{"compound": "GaAs (dopant: Zn, doping density: 10^17/cm³, growth: 800 °C at anion share 0)", "method": "HSE (33% exact exchange) with PBEsol spin-orbit shift", "acceptor level [eV]": 0.0236}
{"compound": "orthorhombic Li2CO3", "space_group": "C2221", "method": "r²SCAN", "magnetic moment [μB per atom]": 0.00}
{"compound": "orthorhombic SiH2", "space_group": "Pnma", "method": "r²SCAN+rVV10", "formation energy [eV per atom]": 0.03}
{"compound": "trigonal ZrGe2O6", "space_group": "P-31m", "method": "r²SCAN+rVV10", "volume [Å³ per atom]": 10.4}
{"compound": "alpha-Li2O", "system": "shear strain of +2.25% between the [001] and [110] directions", "method": "rigid-ion Morse (force field)", "remark": "without LO-TO splitting", "highest zone-center phonon [cm⁻¹]": 578, "expt.": "unstrained Li2O (antifluorite, Fm-3m): highest zone-centre phonon 520 cm⁻¹ (powder, Raman spectroscopy)"}
{"compound": "rhombohedral RuMo", "space_group": "R-3m", "method": "optB86b-vdW", "density of states within about 0.2 eV of the Fermi level [states/eV per atom]": 1.033, "mean Fermi velocity [10⁵ m/s]": 5.647}
{"compound": "CsNbS3", "space_group": "Cmc21", "method": "an independent-particle absorption spectrum (r²SCAN+rVV10, shifted to HSE06's gap)", "photon energy at which absorption reaches 1 per μm [eV]": 2.01, "electronic permittivity by independent particles": 6.53, "spread of the onset of absorption between polarisations [eV]": 0.34, "theoretical height of the onset of absorption above the band gap [eV]": 0.65}
{"compound": "orthorhombic B3N2P", "space_group": "Imm2", "method": "PBE+D3(BJ)", "theoretical smallest direct gap [eV]": 0.863}
{"compound": "CaMg3H8", "space_group": "Immm", "system": "at 3 GPa", "method": "GLLB-SC", "hole mass (harmonic mean over directions) [m_e]": 1.075}
{"compound": "Pb2SnSTe2", "space_group": "P-3m1", "method": "LDA", "lowest optical phonon at the zone centre (negative if imaginary) [cm⁻¹]": 11.77}
{"compound": "Li7O2Br3", "space_group": "Cmmm", "method": "PBE", "volume [Å³ per atom]": 15.2, "expt.": "Li7O2Br3 (I4/mmm): volume 14.66 Å³/atom (diffraction)"}
{"compound": "trigonal NaCo3Se6", "space_group": "P-31m", "method": "r²SCAN", "formation energy [eV per atom]": -0.45}